First-principles data

1. rhombohedral BiMgO₃ [R3, rhombohedral]: r2SCAN meta-GGA E_above_hull 76 meV atom⁻¹, atomisation energy per atom 4.28 eV/atom, density ρ 7.41 g/cm³, DFT+SOC formation energy -1.682 eV/atom
2. monoclinic BaCu₃As₂ [C2/m, monoclinic]: phonons alone in r²SCAN, at 300 K electron MFP at 300 K from r²SCAN 5.7 nm
3. tetragonal W₃B₂ [P4/mbm, tetragonal]: r2SCAN meta-GGA absorption cross section per unit volume of a small sphere in water from 400 to 700 nm 15 μm²/μm³, absorption cross section per unit volume of a small sphere in water from 700 to 1350 nm 3.1 μm²/μm³
4. Ni3O4 [C2/m]: r²SCAN+U heat of formation -1.0 eV/atom
5. orthorhombic RbAgCu₂Br₄ [I222, orthorhombic]: r²SCAN+rVV10 heat of formation -0.7 eV/atom
6. monoclinic SrCaScRuO₆ [P2₁, monoclinic]: r2SCAN meta-GGA largest atom-resolved magnetic moment 1.54 μ_B, saturation magnetization 0.00 T, E(lowest non-FM order) − E(FM) -47 meV per magnetic atom
7. pyrochlore Tl₂Mn₂O₇: HSE06 hybrid DFT theoretical Eg 1.2 eV [lab value: optical gap 1.6 eV (polycrystal, 295 K, interband onset of optical conductivity)]
8. monoclinic AgSi₂Sb₂As [Cc, monoclinic]: PET-OMat-S (machine-learned potential) (remark: without LO-TO splitting) highest optical phonon frequency at Γ 339 cm-1
9. tetragonal CdTl₂GePo₄ [I4̄2m, tetragonal]: r²SCAN+rVV10 shear modulus G 12.1 GPa, modulus of elasticity 31.6 GPa, Poisson's ratio σ 0.30, density ρ 8.92 g/cm³, hydrostatic bulk modulus 26.3 GPa, elastic anisotropy (universal index) 0.54
10. Sr2Bi2O5 [P21/m], N on O's site, site 2e at 0.52 0.25 0.75: r²SCAN with HSE06 band edges ZPL energy for electron capture by the 0 charge state 1.87 eV, structural relaxation energy after a defect of charge 0 captures an electron 0.65 eV, average phonon energy for electron capture in charge state 0 38 meV, lower-bound Huang-Rhys factor for capture of an electron by the defect with charge 0 17.0, classical barrier for nonradiative electron capture in the 0 charge state 0.57 eV, emission peak energy for radiative electron capture in charge state 0 1.22 eV
11. triclinic ordered Sb₂Se₂.₆₂₅S₀.₃₇₅ [P1̄, triclinic]: r²SCAN + SOC (remark: The undoped crystal's own electrons and holes change the coefficient by 10 μV/K or more up to 10¹⁸ per cm³ at 900 K, and the second set's often at heavier doping and lower temperature too. Those values hang on the gap, and on giving electrons and holes the same relaxation time. r2SCAN usually makes a gap too narrow) intrinsic electron or hole concentration at 600 K 3.7e+15 cm⁻³, intrinsic electron or hole concentration at 900 K 2.6e+17 cm⁻³
12. tetragonal Sr₂Ni₃CuSb₄ [P4̄m2, tetragonal]: r2SCAN meta-GGA heat of formation -0.6 eV/atom